Crystal, Symmetry, System, Theory, Remark, Result, observed
BaBiAsO6, "P312, #149", T/K = 300, r²SCAN, -, cutoff frequency for 50% of the phonon heat transport 56 cm⁻¹; cutoff frequency for 90% of the phonon heat transport 140 cm⁻¹, -
Ag12GaSn3, "P4/mmm, #123", 119Sn Mössbauer spectrum, r²SCAN, -, average Mössbauer isomer shift (IS) referenced to CaSnO3 or SnO2 2.14 mm/s, -
Be3Mn3Se4Te2, "P3m1, #156", -, r2SCAN+rVV10, not the ground state, magnetization M 1.24 μ_B/atom, -
K6MnSe4, "P63mc, #186", -, r2SCAN+rVV10, without LO-TO splitting, maximum zone-center phonon frequency (no LO-TO splitting) 207 cm⁻¹, -
Hf2GaN, P63/mmc, -, r²SCAN, -, formation energy from the elements -1.22 eV per atom, -
PdRhIrS4, "Imma, #74", -, r²SCAN, -, ε_2 at 3 eV excluding the intraband (Drude) term 14; ε_2 at 5 eV excluding the intraband (Drude) term 6.2, -
β-BaZr(PO4)2, -, holes, r2SCAN+SOC, "The holes are so heavy that they may hop rather than move in bands, which the calculation assumes", thermopower S with 1e+18 carriers/cm³ at 600 K 871 μV K⁻¹; thermopower S with 1e+19 carriers/cm³ at 600 K 672 μV K⁻¹; thermopower S with 1e+20 carriers/cm³ at 600 K 474 μV K⁻¹; thermopower S with 1e+21 carriers/cm³ at 600 K 275 μV K⁻¹, -
LiLuNiSn, "F-43m, #216", +2% (001) biaxial strain, r²SCAN, -, lowest q = 0 optical phonon frequency ν_opt (minus sign if imaginary) 135.4 cm⁻¹, -
Mg2In9Ga, P4/mmm, "Cd substituting for Mg, 1 in 4", HSE, -, ΔE_sub 0.33 eV, -
BaSe(100) on top of Ca2Ge(100), -, -, r2SCAN+rVV10, -, ideal work of separation 0.982 J m⁻²; minimum interfacial distance 2.79 Å; interfacial dipole shift -0.00365 eV, -
wurtzite AlAs, -, -, HSE, -, ε_∞ 8.15; optical refractive index 2.85; n_max − n_min 0.057; reflectance in the transparent region below the gap 0.231; electronic polarizability α_e 7.70 Å³ per formula unit, "AlAs (F-43m): electronic permittivity 8.16, refractive index 2.95 (at 850 nm)"
MnPd2Al4, R-3m, no spin, HISS, -, calculated E_gap 0.00 eV, -
HfRh2As2, "P-3m1, #164", -, r²SCAN, -, formation energy from the elements -0.73 eV per atom, -
CrFeNi3, "C2/m, #12", -, r²SCAN, -, DOS at E_F 0.84 per eV per atom, -
Ti2NiH2, "I4/mmm, #139", -, MS-PBEl, -, atomic volume 9.7 Å3/atom, -
AgSn2(PO4)3, "R-3c, #167", -, r2SCAN shifted to the HSE06 gap, -, static refractive index n(0) 1.64; ε_∞ 2.68; refractive index n (λ = 589 nm) 1.65; long-wavelength birefringence 0.018; birefringence Δn at 589 nm 0.019; Abbe coefficient 65, -